K2Y4Sn2S11 in P4/ncc; HSE06; theoretical electronic band gap: 2.4 eV
ordered Sn0.125Ge0.625Si0.25 in Cmm2; GFN1-xTB (tight binding) (remark: without LO-TO splitting); top zone-centre optical mode: 333 cm^-1
Ag3InAl2Se6 in I-4; r2SCAN+rVV10 and r2SCAN; effective e_33 along the optimum direction: 0.31 C m⁻²; maximum d_33 over all directions: 9.0 pC/N; maximum shear piezoelectric coefficient d: 20.5 pC/N; magnitude of the hydrostatic piezoelectric coefficient d_h: 0.0 pC/N; piezoelectric voltage constant g_33 maximized over crystal orientation: 105 mV m/N; maximum k_t²: 1.4 %
SrPb(OH)2Br2 in Cm; r2SCAN; E_hull: 0.0 meV per atom; cohesive energy E_c: 3.90 eV per atom; ρ: 5.19 g/cc; E_form (SOC): -1.657 eV per atom
Pt8AgPd3Ge4 in Cm; r2SCAN+D3(BJ); near-Fermi-level density of states (DOS, window half-width ≈ 0.4 eV): 0.310 states/eV per atom; ΔE_mix vs. C2/m Pt2PdGe and C2/m Pt2AgGe: 1.574 meV per atom
Fe2Ga in P4/mmm, (0 0 1)-oriented surface; r2SCAN; vacuum work function: 4.5 eV
In2PbBr2I2 in C2/m; PBEsol; static ε_r: 26
L12 ScPt3; MACE-MPA-0 (a learned potential that was trained on PBE), at its own relaxed structure and not DFT's; ΔE_f: -1.1 eV per atom [lab value: formation enthalpy = -380 kJ/mol]
BeHCl in Cmc21; r2SCAN+rVV10; magnitude of the H quadrupole coupling constant: 0.102 MHz; max. NQR freq. (H): 0.084 MHz; Cl-site V_zz: -10.5 ×10²¹ V/m²; EFG asymmetry (Cl): 0.82; magnitude of the Cl quadrupole coupling constant: 20.7 MHz; max. NQR freq. (Cl): 11.4 MHz
SrBi6O4(PO4)4 in P-1, Sn replacing Bi (Sn_Bi), site 2i at 0.19 0.7 0.67; DD-RSH-CAM; charge-state transition level (+/-) referenced to the VBM: 3.12 eV; charge-state transition level (+/-) under the CBM: 2.92 eV
La2NiIr3As4 in P-4m2; r2SCAN; average QTAIM charge of La: 1.61 e; average QTAIM charge of Ni: 0.07 e; average QTAIM charge of Ir: -0.81 e; average QTAIM charge of As: -0.21 e
HoAsO4 in I41/amd, As on Ho's site, in the growth that favours it most; r2SCAN with HSE06 band edges (remark: further charges may be stable); ΔE_f(q = 0) with the Fermi energy at the VBM: 1.39 eV
Na2CuV2O4F6·2H2O in P21/c; r2SCAN+U; mean atoms-in-molecules (AIM) basin volume for Na: 8.1 Å^3; mean atoms-in-molecules (AIM) basin volume for Cu: 9.1 Å^3; mean atoms-in-molecules (AIM) basin volume for V: 6.4 Å^3; mean atoms-in-molecules (AIM) basin volume for O: 15.0 Å^3; mean atoms-in-molecules (AIM) basin volume for H: 1.8 Å^3; mean atoms-in-molecules (AIM) basin volume for F: 13.9 Å^3
Ag2CdGeS4 in Pmn2_1; r2SCAN; rms displacement u_rms of Ag along [100] at T = 298 K: 0.206 Å; u_rms(Ag) along b at 298 K: 0.175 Å; 298 K rms displacement ⟨u_c²⟩^(1/2) of silver atoms: 0.169 Å; rms displacement u_rms of Cd along [100] at T = 298 K: 0.140 Å; u_rms(Cd) along b at 298 K: 0.151 Å; 298 K rms displacement ⟨u_c²⟩^(1/2) of cadmium atoms: 0.146 Å
ordered Mg0.375Zn0.625S0.75Te0.25 in P3m1; r2SCAN+rVV10+SOC; atomic volume: 23 A^3/atom
LaTlInYSe4 in P2/m, on the lattice of LaTlInBiSe4; PBEsol; hole effective mass (harmonic mean over directions): 0.258 m_e